Calculated properties

Mg5SrSb2As2 (P-3m1)
functional: r2SCAN
magnetization M: 0.00 μB/atom

GaMgCl3 (R3m)
functional: r2SCAN+rVV10
magnetization M: 0.00 μB/atom

ZrTiCN4 (P3m1)
functional: r2SCAN+rVV10
magnetization M: 0.00 μB/atom

TiBeSr2O5 (Imma)
functional: r2SCAN
magnetization M: 0.00 μB/atom

Ni2Mn (Pnma)
functional: r2SCAN
remark: the magnetic order is undecided
magnetization M: 1.69 μB/atom

Er3Ir11B4 (Cmmm)
functional: PBE
remark: 4f moments left out
magnetization M: 0.00 μB/atom

WNbKO6 (P2)
functional: r2SCAN
magnetization M: 0.00 μB/atom

NaOH (Pnma)
functional: PBE
magnetization M: 0.00 μB/atom

BaSrRu2O6 (P4/mmm), -4.5% biaxial strain in the (001) plane
functional: WC
remark: doubtful
magnetization M: 0.15 μB/atom

Co3F8 (C2/m)
functional: r2SCAN+U
magnetization M: 0.45 μB/atom

Be2PdTi (P63/mmc)
functional: r2SCAN
magnetization M: 0.00 μB/atom

Pb2SICl (Pnma)
functional: r2SCAN+rVV10
magnetization M: 0.00 μB/atom

InMnOF3 (Amm2)
functional: r2SCAN+U
magnetization M: 0.00 μB/atom

Cd3As2 (P42/nmc)
functional: r2SCAN+rVV10
magnetization M: 0.00 μB/atom

hexagonal FeCuO2
functional: r2SCAN
magnetization M: 0.00 μB/atom
experiment: FeCuO2 (delafossite, rhombohedral, R-3m): saturation moment per atom = 1.25 μB (powder, in a saturating field, 8 K, pulsed-field magnetization)

NaSbS2 (C2)
functional: r2SCAN
magnetization M: 0.00 μB/atom